C4H12Cu3Mo2N2O10 [P-1]
functional: r2SCAN+U+rVV10
antiferromagnetic ordering temperature: 28 K
magnetic ordering temperature in the mean-field approximation: 61 K
TCW: -46 K
bandwidth of spin-wave excitations: 36 meV
spin-wave velocity along the fastest direction: 15 km s⁻¹
spin-wave velocity along the slowest direction: 3.0 km s⁻¹

BaLa2MnS5 [I4/mcm]
functional: r2SCAN meta-GGA
antiferromagnetic ordering temperature: 67 K
magnetic ordering temperature in the mean-field approximation: 93 K
TCW: -91 K
bandwidth of spin-wave excitations: 9.9 meV
spin-wave velocity along the fastest direction: 7.3 km s⁻¹
spin-wave velocity along the slowest direction: 4.4 km s⁻¹
experimental value: Néel temperature 58.5 K (by magnetic susceptibility and specific heat, on a polycrystal)

FrRb2PtO4 [Immm]
functional: r2SCAN meta-GGA
antiferromagnetic ordering temperature: 13 K
magnetic ordering temperature in the mean-field approximation: 40 K
TCW: -39 K

RuAsO4 [I41md, tetragonal]
functional: r2SCAN meta-GGA
antiferromagnetic ordering temperature: 41 K
magnetic ordering temperature in the mean-field approximation: 75 K
TCW: -98 K
bandwidth of spin-wave excitations: 47 meV
spin-wave velocity along the fastest direction: 16 km s⁻¹

Sr2NiTeO6 [I4/m, tetragonal]
functional: r2SCAN+U
antiferromagnetic ordering temperature: 40 K
magnetic ordering temperature in the mean-field approximation: 59 K
TCW: -105 K
bandwidth of spin-wave excitations: 22 meV
spin-wave velocity along the fastest direction: 13 km s⁻¹
spin-wave velocity along the slowest direction: 6.1 km s⁻¹
experimental value: Sr2NiTeO6 (monoclinic double perovskite, C2/m): Néel temperature 35 K (powder); Sr2NiTeO6 (phase not stated): Curie-Weiss temperature -210 K (nanostructure, nanocrystalline sample, magnetic susceptibility)

SrBi2IrO6 [P21/c, monoclinic]
functional: r2SCAN meta-GGA
antiferromagnetic ordering temperature: 17 K
magnetic ordering temperature in the mean-field approximation: 24 K
TCW: 7.0 K
bandwidth of spin-wave excitations: 20 meV
spin-wave velocity along the fastest direction: 5.2 km s⁻¹
spin-wave velocity along the slowest direction: 2.6 km s⁻¹

RbNaFe2I8 [P-3]
functional: r2SCAN+U+rVV10
antiferromagnetic ordering temperature: 7.9 K
magnetic ordering temperature in the mean-field approximation: 28 K
TCW: -85 K
bandwidth of spin-wave excitations: 5.0 meV
spin-wave velocity along the fastest direction: 1.8 km s⁻¹

Li4Ca3Mn2N6 [C2/m]
functional: r2SCAN meta-GGA
antiferromagnetic ordering temperature: 74 K
magnetic ordering temperature in the mean-field approximation: 411 K
TCW: 259 K

MnFeF4 [Pnc2, orthorhombic]
functional: r2SCAN+U
antiferromagnetic ordering temperature: 58 K
magnetic ordering temperature in the mean-field approximation: 75 K
TCW: -68 K
bandwidth of spin-wave excitations: 10 meV
spin-wave velocity along the fastest direction: 3.0 km s⁻¹

Mg4MnTe4Se [I-4, tetragonal]
functional: r2SCAN+rVV10
antiferromagnetic ordering temperature: 2.3 K
magnetic ordering temperature in the mean-field approximation: 3.3 K
TCW: -4.8 K
bandwidth of spin-wave excitations: 0.42 meV
spin-wave velocity along the fastest direction: 0.32 km s⁻¹
spin-wave velocity along the slowest direction: 0.10 km s⁻¹

ZnFeF5 [P-1, triclinic]
functional: r2SCAN+U
antiferromagnetic ordering temperature: 44 K
magnetic ordering temperature in the mean-field approximation: 127 K
TCW: -142 K
bandwidth of spin-wave excitations: 14 meV
spin-wave velocity along the fastest direction: 7.3 km s⁻¹
spin-wave velocity along the slowest direction: 1.6 km s⁻¹

Cr2WF8 [P-1, triclinic]
functional: r2SCAN+U
antiferromagnetic ordering temperature: 70 K
magnetic ordering temperature in the mean-field approximation: 107 K
TCW: -97 K
bandwidth of spin-wave excitations: 23 meV
spin-wave velocity along the fastest direction: 5.4 km s⁻¹
spin-wave velocity along the slowest direction: 3.4 km s⁻¹

MnC10O2N8H8 [P-1, triclinic]
functional: r2SCAN+rVV10
antiferromagnetic ordering temperature: 23 K
magnetic ordering temperature in the mean-field approximation: 79 K
TCW: -79 K
bandwidth of spin-wave excitations: 8.2 meV

SrCaMnTiO6 [Pma2]
functional: r2SCAN+U
antiferromagnetic ordering temperature: 42 K
magnetic ordering temperature in the mean-field approximation: 91 K
TCW: -111 K
bandwidth of spin-wave excitations: 16 meV
spin-wave velocity along the fastest direction: 6.6 km s⁻¹
spin-wave velocity along the slowest direction: 1.6 km s⁻¹

Ti3Pd2Cu [Cmmm, orthorhombic]
functional: r2SCAN meta-GGA
antiferromagnetic ordering temperature: 115 K
magnetic ordering temperature in the mean-field approximation: 298 K
bandwidth of spin-wave excitations: 551 meV

AgNb2O6 [P21/c, monoclinic]
functional: r2SCAN meta-GGA
antiferromagnetic ordering temperature: 79 K
magnetic ordering temperature in the mean-field approximation: 126 K
TCW: -108 K
bandwidth of spin-wave excitations: 86 meV
spin-wave velocity along the fastest direction: 54 km s⁻¹
spin-wave velocity along the slowest direction: 28 km s⁻¹